Simulation summary

La₃PSe₆ (Cmc2₁, no. 36); r2SCAN+rVV10 and r2SCAN; hole Frohlich coupling 1.85; hole polaron binding 45 meV; hole polaron mass 1.5 m_e; mean longitudinal polar phonon 24 meV
Ag₂HgGeSe₂S₂ (C2, no. 5); r2SCAN+rVV10 and r2SCAN; elastic constant (C44) 14.4 GPa; elastic constant (C55) 11.5 GPa; elastic constant (C66) 19.5 GPa; elastic constant (C15) -4.9 GPa; elastic constant (C25) -1.4 GPa; elastic constant (C35) 5.2 GPa
RuAl(110) on BaO(001) (rock salt structure); r2SCAN+rVV10 (remark: this method failed a lab check: a work of adhesion's change between two substrates); work of separation 0.97 J/m²; work of adhesion (at most twice the metal's surface energy) 0.97 J/m²; contact angle 130 degrees
Rb₂RaTa₂O₇ (I4/mmm, no. 139); r²SCAN; distance to the next valence band 0.00 eV
Cu₃Au(100)/barium orthostannate (001); r2SCAN+rVV10 with HSE06 band edges (remark: this method failed a lab check: a barrier's change between two metals on one substrate); electron barrier 0.92 eV; hole barrier 3.50 eV
Tm2(CO3)3 (I213); r²SCAN; electron density of states mass 10 m_e; effective density of conduction states at 300 K 7.9e+20 per cm³; distance to the next conduction band 0.00 eV
MoCr₃N (Pm3̄m, no. 221); r²SCAN; absorption of a small sphere in water (400 to 700 nm) 11 μm²/μm³; absorption of a small sphere in water (700 to 1350 nm) 3.2 μm²/μm³
nitrogen dioxide (001) (P1̄, no. 2); r2SCAN+rVV10; surface energy 0.10 J/m2
CsMnF₄ (P4/n, no. 85); r2SCAN+U; energy of formation -2.98 eV/atom
ZnGaCrO₄ (Imma, no. 74), absolute temperature 300 K; r2SCAN+U; lattice thermal conductivity 28 W/(m K); isotopically pure lattice thermal conductivity 29 W/(m K); lattice thermal conductivity in 100 nm grains 11 W/(m K); lattice thermal diffusivity 9.5 mm²/s; isochoric heat capacity 2.97 MJ/(m³ K); heat capacity weighted anharmonic linewidth percent of frequency 0.99
Ba₂Ga₃Al (Fmmm, no. 69); r²SCAN; resistivity times mean free path along worst axis 76.6 ×10⁻¹⁶ Ω m²
Ta₂Cr₂C₃ (C2/m, no. 12), neutral vacant Cr site (Va_Cr), under chromium-rich conditions; r²SCAN; unrelaxed formation energy 3.06 eV; change of net moment 1 μB
Ba₃BiO (Pm3̄m, no. 221); GGA-PBEsol (remark: without LO-TO splitting); top optical phonon 215 cm-1
Pm-3m Rb3AuO(110) on P-4m2 HgCdTe2(100) [zincblende (110)]; r2SCAN+rVV10 with HSE06 band edges; valence offset (film less substrate) 0.308 eV; conduction offset (film less substrate) 0.848 eV
ScAl₇N₈ (Cm, no. 8), substitutional Mg on the Al site (Mg_Al), position 2a, x/a = 0.51, y/b = 0, z/c = 0.01; r2SCAN with HSE06 band edges (remark: further charges may be stable); emission width at 300 K (electron capture at charge 0) 0.52 eV
CaPd₂Al₂ (I4/mmm, no. 139); r²SCAN; plasma frequency 5.77 eV; rms Fermi velocity 7.58 ×10⁵ m/s; resistivity times mean free path 11.8 ×10⁻¹⁶ Ω m²; lowest plasma frequency 3.90 eV; highest plasma frequency 6.51 eV; resistivity times mean free path along best axis 9.16 ×10⁻¹⁶ Ω m²
Al₂Se₂Te (I4₁md, no. 109), 2 GPa; r²SCAN; lowest optical phonon at the zone centre (negative if imaginary) 55.16 cm⁻¹; mean lattice thermal conductivity at 300 K 3.856 W/(m K); lattice thermal conductivity across the c axis at 300 K 3.797 W/(m K); lattice thermal conductivity along the c axis at 300 K 3.973 W/(m K); mean lattice thermal conductivity at 300 K with a single isotope of each element 3.948 W/(m K)
YAl₃Cl₁₂ (101̄0) (P3₁12, no. 151), terminated by 2 Cl, with 2 Cl (out of YCl₂), 2 Al, 2 Cl, 2 Cl, 2 Cl and Y₂Cl₆ beneath, from the bulk band edges; HSE06; surface electron affinity 3.77 eV
Zn₄BeS₅ (I4̄m2, no. 119); r²SCAN; isochoric specific heat at 298 K 0.505 J/(g K)
half-Heusler ZrCoSb; B3LYP; isotropic shear modulus 79.0 GPa; isotropic Young's modulus 199 GPa; isotropic Poisson's ratio 0.257; elastic constant C11 268 GPa; elastic constant C12 70.6 GPa; elastic constant C13 70.6 GPa; vs experimental value: Young's modulus = 201 GPa
Rh₄Sn₃Sb (Pm, no. 6); r²SCAN; plasma frequency 4.42 eV; rms Fermi velocity 5.44 ×10⁵ m/s; resistivity times mean free path 15.0 ×10⁻¹⁶ Ω m²; lowest plasma frequency 2.75 eV; highest plasma frequency 5.61 eV; resistivity times mean free path along best axis 10.1 ×10⁻¹⁶ Ω m²
ScGe₃O₆H₃ (R3m, no. 160); r²SCAN; volume 14.1 Å³/atom
Tl2CuF8 (C2/m); r²SCAN; net moment 0.00 μB/atom
HfTaIr₂ (P4/mmm, no. 123); r²SCAN; field gradient's asymmetry (Hf) 0.00; field gradient's asymmetry (Ta) 0.00
Ni₂RhPt (I4̄m2, no. 119); r²SCAN; mean Bader charge (Ni) 0.29 e; mean Bader charge (Rh) -0.05 e; mean Bader charge (Pt) -0.53 e
defect chalcopyrite zinc thiogallate (I4̄, no. 82); r²SCAN; energy of formation -0.90 eV/atom
Sr2Au2In (P4/mbm); r²SCAN (remark: elastically unstable); elastic constant (C11) 40.5 GPa; elastic constant (C12) 56.1 GPa; elastic constant (C13) 37.8 GPa; elastic constant (C33) 63.8 GPa; elastic constant (C44) 25.9 GPa; elastic constant (C66) 21.9 GPa
Rb3MgNp3S8 (C2/m); r2SCAN+rVV10; states at Fermi level with spin-orbit coupling 0.36 per eV per atom
CaNiPdAl₅ (Imm2, no. 44); r²SCAN; wavelength (dip in reflectance) 570 nm; reflectance (dip in reflectance) 52 %
rock-salt scandium monosulfide; linear response in PBEsol; electron-phonon coupling λ 0.73; vs experimental value: electron–phonon coupling constant = 0.61 (rocksalt, ceramic, by McMillan's formula, specific heat with McMillan formula)
Cs₃Ac₂NpS₆ (C2/m, no. 12); r2SCAN+rVV10; energy of formation -2.10 eV/atom
HfZrGe (P6̄2m, no. 189); r²SCAN; mean Bader charge (Hf) 0.86 e; mean Bader charge (Zr) 1.10 e; mean Bader charge (Ge) -1.96 e